{"formula": "LaY7O12", "sg": "C2/c, No. 15", "xc": "HSE06 hybrid DFT", "calculated bandgap [eV]": 5.60}
{"formula": "orthorhombic tin monoselenide", "sg": "Pnma, No. 62", "case": "Sn vacancy, in the growth limit that most favours this defect", "xc": "r2SCAN+rVV10 with HSE06 band edges", "remark": "further charges may be stable", "formation energy E_f of the defect with charge +2 for a Fermi level at the top of the valence band [eV]": 1.66, "formation energy E_f of the defect with charge +1 for a Fermi level at the top of the valence band [eV]": 2.21, "formation energy E_f of the defect with charge 0 for a Fermi level at the top of the valence band [eV]": 1.57, "formation energy E_f of the defect with charge -2 for a Fermi level at the top of the valence band [eV]": 1.69}
{"formula": "a-La18.18O63.64Si18.18", "case": "Si-site P", "xc": "HSE06 hybrid DFT", "remark": "this method missed its lab check; a learned potential made the glass", "1σ site-to-site variation in the vertical trap level above EV, charge state change -1 to 0 [eV]": 0.19}
{"formula": "BaBi2V4O16", "sg": "P-3, No. 147", "xc": "HSE06 hybrid DFT", "calculated bandgap [eV]": 2.93}
{"formula": "beta-Ga2O3", "sg": "C2/m", "case": "S on O's site next to Zr on Ga's site", "xc": "HSE06 hybrid DFT", "E_bind (positive if bound) for (S_{O}-Zr_{Ga})^+3 from S_{O}^+2 + Zr_{Ga}^+1 [eV]": -1.08, "E_bind (positive if bound) for (S_{O}-Zr_{Ga})^+1 from S_{O}^0 + Zr_{Ga}^+1 [eV]": -0.56}
{"formula": "NaLaHgF6", "sg": "P3, No. 143", "xc": "r2SCAN+SOC", "valence-band spin splitting Δv [meV]": 0.00, "magnitude of the conduction-band spin splitting [meV]": 0.00}
{"formula": "Ga3Al5N7As", "sg": "Cm", "xc": "HSE06 hybrid DFT", "electronic DOS in a window of about ±0.4 eV centered on the Fermi energy [states/eV per atom]": 0.016}
{"formula": "Ba3Lu2IrO9", "sg": "P-3m1, No. 164", "xc": "r2SCAN meta-GGA", "electron mass m* in the basal (ab) plane [m₀]": 1.6}
{"formula": "Ti2Ir6B", "sg": "P4/mmm, No. 123", "xc": "r2SCAN meta-GGA", "real relative permittivity (n² − k²) at 633 nm": 29, "imaginary part of the dielectric function at 633 nm": 33}
{"formula": "HZO (HfZrO4)", "sg": "I41/a, No. 88", "case": "mobile electrons", "xc": "r2SCAN+SOC", "Seebeck coefficient at 900 K and a carrier concentration of 1e+18 cm⁻³ [uV/K]": -746, "Seebeck coefficient at 900 K and a carrier concentration of 1e+19 cm⁻³ [uV/K]": -548, "Seebeck coefficient at 900 K and a carrier concentration of 1e+20 cm⁻³ [uV/K]": -356, "Seebeck coefficient at 900 K and a carrier concentration of 1e+21 cm⁻³ [uV/K]": -192}
{"formula": "strontium trisulfide (SrS3)", "sg": "P-421m, No. 113", "case": "(100) surface plane, 10.0 Å thick layer", "xc": "r2SCAN meta-GGA", "surface electron affinity χ [eV]": 3.83}
{"formula": "TaMoN", "sg": "P4/nmm, No. 129", "experiment": "volume 12.34 Å³/atom (diffraction)", "xc": "PET-OMat-S (machine-learned potential)", "volume [Å³ per atom]": 12.5}